At the MS1 level, BaSr5Au4Zn4As8 (C2/m) (at 2 GPa) shows a calculated bandgap energy of 0.0 eV.
In the lab, Si (Ia-3) shows a volume of 18.26 Å³/atom (diffraction). According to Tersoff (force field), silicon-III has a volume per atom of 18 Å³ per atom.
According to r2SCAN+rVV10, trigonal Mg₂PbRb₃Cl₉ (P-3m1, #164) has a VB1–VB2 splitting of 0.45 eV.
At the DFT-r2SCAN level, tetragonal Pt₂GdGe₂ (P4/nmm, #129) shows a Gd 5d partial density of states at the Fermi level per eV per Gd atom of 0.66, a Gd 4f partial density of states at the Fermi level per eV per Gd atom of 0.064, a Pt 5d partial density of states at the Fermi level per eV per Pt atom of 0.35, a Ge 4s partial density of states at the Fermi level per eV per Ge atom of 0.077 and a Ge 4p partial density of states at the Fermi level per eV per Ge atom of 0.32.
According to DFT-r2SCAN, cubic GaCu₆O₈ (100) (Fm-3m, #225) (terminated by half a layer of Cu₂Ga, with 2 O beneath) has an E_surf of 1.4 J m⁻².
At the r2SCAN+U level, rhombohedral BaMnS₂O₈ (R-3, #148) (at 600 K) shows a 3rd-order/2nd-order force ratio in percent for thermal displacements with classical statistics of 18, a four-phonon scattering as a percentage of all scattering of heat-carrying phonons of 21 and a coherence contribution to lattice thermal conductivity in percent of 35.
According to DFT-r2SCAN, orthorhombic SnTl₃Zr₁₂ (100) (Pmmm, #47) has an E_surf of 1.6 J m⁻².
According to DFT-HSE06, C16H15N5O (P-1) has a calculated bandgap energy of 3.6 eV.